Formula  Symmetry  System  measured  Method  Remark  Result
GaAl2PAs2  Cm  -  -  DFT-PBEsol  -  E_f -0.43 eV/atom
Hg₂WTe₂O₈  C2/c, #15  -  -  hybrid DFT (HSE06)  -  ε∞ 3.00; frequency of the lowest Γ-point optical mode 11 cm⁻¹; maximum phonon frequency ω_max at Γ (with NAC) 967 cm⁻¹
CsZnSb  P63/mmc  -  -  r2SCAN+rVV10  -  total magnetic moment per atom 0.00 Bohr magnetons per atom
Ba₂CoMnO₆  Pmma, #51  -  -  r2SCAN+U  -  largest site-resolved magnetic moment 2.52 Bohr magnetons; magnetization 0.00 T; magnetic energy difference ΔE = E_other − EFM (lowest-energy other order) -61 meV per magnetic atom
ScAlN2  C2/m  -  -  LAK  -  harmonic mean of the directional hole effective masses 0.510 m0
TiCrGe  P6̄2m, #189  double counting: fixed, kelvin: 600  -  PBEsol+DMFT at 600 K with a fixed double counting, paramagnetic  -  band gap of the paramagnetic state from DMFT 0.0 eV; correlation-induced mass enhancement calculated with DMFT 2.7; Sommerfeld coefficient γ per formula unit from DMFT 43.6 mJ/(mol K²); local magnetic moment at long times in dynamical mean-field theory 1.7 Bohr magnetons; instantaneous local moment from dynamical mean-field theory 2.61 Bohr magnetons
FeWN₂  P6₃/mmc, #194  wavelength: 633, thickness: 10  -  r2SCAN, from the optical spectrum  -  plasma frequency ωp of the free electrons 3.06 eV
AuCuIn₂  P3̄m1, #164  -  -  DFT (LDA)  -  DOS near EF (about ±0.2 eV) 0.401 states/eV per atom; average Fermi velocity 10.50 10⁵ m/s; Drude plasma energy ħω_p averaged over directions 8.385 eV; intraband plasma frequency ωp (E ∥ ab) 8.617 eV; intraband plasma energy for polarisation parallel to the c axis 7.899 eV; ρ0λ averaged over transport directions 8.265 10⁻¹⁶ Ω m²
Hf₂NbO₆Br  Ama2, #40  -  -  r2SCAN+rVV10  -  theoretical density 6.73 g/cm3; cohesive energy 7.07 eV/atom
α′-Ag3In  Pm-3m  at 2.5 GPa  -  PET-OMAD-S (machine-learned potential)  -  bulk modulus K 103 GPa
hcp Mg  P6₃/mmc, #194  -  -  DFT-PBEsol  -  average Fermi velocity 10.38 10⁵ m/s; Drude plasma energy ħω_p averaged over directions 7.748 eV; intraband plasma frequency ωp (E ∥ ab) 7.513 eV; intraband plasma energy for polarisation parallel to the c axis 8.198 eV; ρ0λ averaged over transport directions 9.503 10⁻¹⁶ Ω m²; in-plane ρλ product 9.891 10⁻¹⁶ Ω m²
SrYSi₂  Amm2, #38  -  -  DFT (r2SCAN)  -  largest site-resolved magnetic moment 0.07 Bohr magnetons; magnetization 0.04 T; absolute DOS spin polarization at EF 14 %; magnetic energy difference ΔE = E_other − EFM (lowest-energy other order) 4 meV per magnetic atom
InPS₄  I4̄, #82  -  -  hybrid DFT (HSE06)  -  total magnetic moment per atom 0.00 Bohr magnetons per atom
MgCd3O4  Pm-3m  -  -  DFT-PBEsol  doubtful: the cell and its end members may not have kept one structure  energy of mixing ΔE_mix (reference states: CdO and MgO, both in space group Fm3̄m) 87.77 meV/atom
AlB2-type ScB2  P6/mmm  -  -  DFT (LDA)  -  DOS near EF (about ±0.4 eV) 0.292 states/eV per atom
Lu₃TaO₄N₂  P1, #1  -  -  hybrid DFT (HSE06)  -  computed band gap 4.66 eV
SnPtS₄  P2/m, #10  2D form, 1 layer thick  -  PBE+D3(BJ)  -  cleavage energy Ecl 0.42 J m-2
YAl₃O₆  C2/m, #12  -  -  DFT (r2SCAN)  the crystal is unstable  energy released on reaction with ice 1.66 eV per molecule
aphthitalite (K₁.₅Na₀.₅SO₄)  -  -  -  hybrid DFT (HSE06)  -  computed band gap 7.46 eV
ordered MgGe₀.₅Si₀.₅O₃  R3, #146  -  -  hybrid DFT (HSE06)  -  computed band gap 6.75 eV
fluorite-type CoSi₂  -  uniaxial strain ∥ [110]: +1%  -  PET-MAD-S 1.6 (machine-learned potential)  -  lowest Γ-point phonon frequency excluding acoustic modes (imaginary reported as negative) 295.2 cm⁻¹
LiBiTe2  Fdd2  -  -  DFT (r2SCAN)  -  theoretical density 6.35 g/cm3; energy relative to competing phases 48 meV/atom; cohesive energy 2.67 eV/atom
rutile MgF2  P42/mnm  +2% uniaxial strain along [001]  -  LAK  -  harmonic mean of the directional hole effective masses 2.915 m0; strain energy 2.144 meV/atom; stress along the uniaxial loading direction (positive for tension) 3.488 GPa
InAuCuSn  P3m1, #156  -  -  DFT-PBEsol  -  volume per atom 20.0 Å^3/atom
ordered Hf₀.₅Ti₁.₅AlC  P3m1, #156  -  -  DFT (r2SCAN)  -  volume per atom 14.6 Å^3/atom
LiHoAl2  Fm-3m  -  -  DFT (r2SCAN)  4f moments left out  total magnetic moment per atom 0.00 Bohr magnetons per atom
Ag  Fm-3m  +1.5% biaxial strain in the (001) plane  unstrained Ag (Fm-3m): volume 17.06 Å³/atom (diffraction)  SCC-DFTB (tight binding)  -  volume per atom 19.3 Å^3/atom
KVMoCl6  P3  -  -  r2SCAN+rVV10  -  E_f -1.66 eV/atom
SrCAs₂  R3̄m, #166  -  -  PET-OMat-S (machine-learned potential)  -  volume per atom 35.0 Å^3/atom
rock-salt ScAs  -  +1.2% biaxial strain parallel to (001)  -  MACE-MPA-0 (machine-learned potential)  -  lowest Γ-point phonon frequency excluding acoustic modes (imaginary reported as negative) 203.3 cm⁻¹
CoO₂  Pnma, #62  -  -  DFT (r2SCAN)  -  theoretical density 5.52 g/cm3; cohesive energy 4.57 eV/atom; density of states at the Fermi level 0.069 per eV per atom
SrGaSnH  P3m1  -  volume 22.59 Å³/atom (diffraction)  DFT-PBEsol  -  volume per atom 21.3 Å^3/atom